scheelite-type SrCrO$_{4}$, Tm-for-Sr substitution / r2SCAN with HSE06 band edges (remark: further charges may be stable) / unpaired electrons outside 4f shells (charge +1): 0.00 / unpaired electrons outside 4f shells (charge 0): 1
melt-quenched amorphous Si$_{0.95}$Mg$_{0.05}$O$_{1.95}$ / r2SCAN+rVV10 (remark: a learned potential made the glass) / density: 2.24 g/cm³
orthorhombic BaMnF$_{4}$ in No. 36 / r2SCAN+rVV10 / spin moment of Mn: 4.15 μB; vs measured: ordered moment = 4.8 μB (for Mn, neutron diffraction)
Ca2RhTaO6 in P21/c, electrons / HSE06 with spin–orbit coupling / Seebeck coefficient at 600 K (doping 1e+18 per cm³): -700 μV/K / Seebeck coefficient at 600 K (doping 1e+19 per cm³): -502 μV/K / Seebeck coefficient at 600 K (doping 1e+20 per cm³): -308 μV/K / Seebeck coefficient at 600 K (doping 1e+21 per cm³): -124 μV/K
monoclinic Cs$_{2}$Co$_{3}$F$_{8}$ in No. 12 / DFT-HSE06 / computed least direct gap: 4.87 eV
tetragonal Ca$_{4}$Pt in No. 141 / DFT-r2SCAN / electrons outside the atoms per formula unit: 0.59
orthorhombic Sr$_{2}$ScGaO$_{5}$ in No. 36 / DFT-r2SCAN / electron density of states mass: 0.44 m_e / effective density of conduction states at 300 K: 7.4e+18 per cm³ / distance to the next conduction band: 0.52 eV / hole mass: 2.9 m_e / hole density of states mass: 3.2 m_e / effective density of valence states at 300 K: 1.5e+20 per cm³
ScAl(BO3)2 in R-3 / DFT-r2SCAN / gap slope with pressure: 23.5 meV/GPa / computed gap slope with log volume: -4.55 eV / computed least direct gap slope with log volume: -5.75 eV / hydrostatic bulk modulus: 194 GPa
Fe2Rh5ZnB2 in P4/mbm / DFT-r2SCAN / field gradient Vzz (Fe): 3.82 ×10²¹ V/m² / field gradient's asymmetry (Fe): 0.92 / field gradient Vzz (Zn): -0.06 ×10²¹ V/m² / field gradient's asymmetry (Zn): 0.00 / quadrupole coupling size (Zn): 0.189 MHz / highest NQR line (Zn): 0.057 MHz
Mn6CAs2 in P-31m, at 10 GPa / DFT (LDA) (remark: doubtful) / magnetic moment: 0.0 μB per atom
monoclinic CuAuF$_{6}$ in No. 14 / r2SCAN+U / volume: 13 Å³ per atom
CoPtNiSi3 in Pmm2, orthorhombic, +1% biaxial (100) strain at constant perpendicular cell length / TPSS / density of states within about 0.2 eV of the Fermi level: 0.550 states/eV per atom
V3Co4Zn in R-3m / MACE-MPA-0 (machine-learned potential) / lowest optical phonon at the zone centre (negative if imaginary): 92.84 cm⁻¹
rhombohedral YCl in No. 166 / DFT-r2SCAN (remark: doubtful: a missing or small moment may come from starting with too little spin, or none) / density of states within about 0.2 eV of the Fermi level: 1.847 states/eV per atom / mean Fermi velocity: 0.853 10⁵ m/s
IrNi8 in I4/mmm, neutral H interstitial, 27-atom cell / DFT-PBEsol / density of states within about 0.4 eV of the Fermi level: 1.430 states/eV per atom / spin polarisation near the Fermi level: -45.30 % / net spin moment of the cell: 16.81 μB / largest spin moment on one atom: 0.708 μB
rhombohedral Ba$_{2}$NH in No. 166 / r2SCANh / computed band gap: 1.9 eV
Sr2NI in R-3m, holes / HSE06 with spin–orbit coupling (remark: The holes are so heavy that they may hop rather than move in bands, which the calculation assumes) / Seebeck coefficient at 900 K (doping 1e+18 per cm³): 918 μV/K / Seebeck coefficient at 900 K (doping 1e+19 per cm³): 720 μV/K / Seebeck coefficient at 900 K (doping 1e+20 per cm³): 522 μV/K / Seebeck coefficient at 900 K (doping 1e+21 per cm³): 323 μV/K
orthorhombic Cd$_{6}$S$_{5}$Se in No. 21 / Stillinger-Weber (force field) / lowest optical phonon at the zone centre (negative if imaginary): 100.8 cm⁻¹
Sn6Ge7Pb3 in Pm, at 2 GPa / TASK / density of states within about 0.4 eV of the Fermi level: 0.126 states/eV per atom
Ge2SiAs3 in C2/m / r2SCAN and r2SCAN+rVV10 / highest polar longitudinal frequency: 429 cm-1
orthorhombic BaMg$_{2}$S$_{3}$ in No. 71 / DFT-PBEsol / computed band gap: 1.8 eV
interface between crystalline Ag$_{3}$Mo and HfO$_{2}$, with 4.5 interfacial O atoms per nm² / r2SCAN with HSE06 band edges (remark: a learned potential made the glass; doubtful) / hole barrier: 2.953 eV
rhombohedral BaSrPdSi in No. 160 / r2SCAN+rVV10 / cohesive energy: 3.94 eV/atom / density: 4.28 g/cm³
tetragonal ZnSnP$_{2}$(100) covered by tetragonal AlInP$_{2}$(001) [zincblende (100)], fit 3 / r2SCAN+rVV10 with HSE06 band edges (remark: not checked against measurements) / valence offset (film less substrate): -0.35 eV / conduction offset (film less substrate): 0.12 eV
monoclinic Se in No. 12, under an applied pressure of 3 GPa / HSE06+D3(BJ) / volume: 23 Å³ per atom; vs measured: Se (P21/c) at ambient pressure: volume = 29.25 Å³/atom (150 K, diffraction)
TiVN2 in R-3m / DFT-r2SCAN / largest atomic moment: 1.40 μB / magnetisation: 0.00 T / size of the spin polarisation at Fermi level: 0.00 % / lead of parallel spins over the best other order: -197 meV per magnetic atom
rhombohedral Y$_{3}$Co$_{7}$Ru$_{2}$ in No. 166 / DFT-r2SCAN / volume: 15 Å³ per atom
cubic TlAg$_{3}$Al$_{4}$O$_{12}$ in No. 204 / DFT-r2SCAN / volume: 10 Å³ per atom
ScMnFeB2 in I-4m2 / DFT-r2SCAN / electrons per atom (filled shells, Sc 3d): 1.8 / band centre from the Fermi level (filled shells, Sc 3d): -2.71 eV / electrons per atom (filled shells, Mn 3d): 5.8 / band centre from the Fermi level (filled shells, Mn 3d): -2.24 eV / electrons per atom (filled shells, Fe 3d): 6.8 / band centre from the Fermi level (filled shells, Fe 3d): -2.37 eV
monoclinic MnTeSe$_{4}$ in No. 12 / r2SCAN+rVV10 / magnetic moment: 0.5 μB per atom
tetragonal CoSn$_{2}$(110)/tetragonal Bi$_{2}$OS$_{2}$(001) interface / r2SCAN+rVV10 / shortest distance across: 2.21 Å
monoclinic TlNbCl$_{6}$ in No. 15 / r2SCAN+rVV10 / energy above hull: 0.0 meV/atom / cohesive energy: 3.66 eV/atom / density: 4.12 g/cm³ / formation energy with spin-orbit coupling: -1.508 eV/atom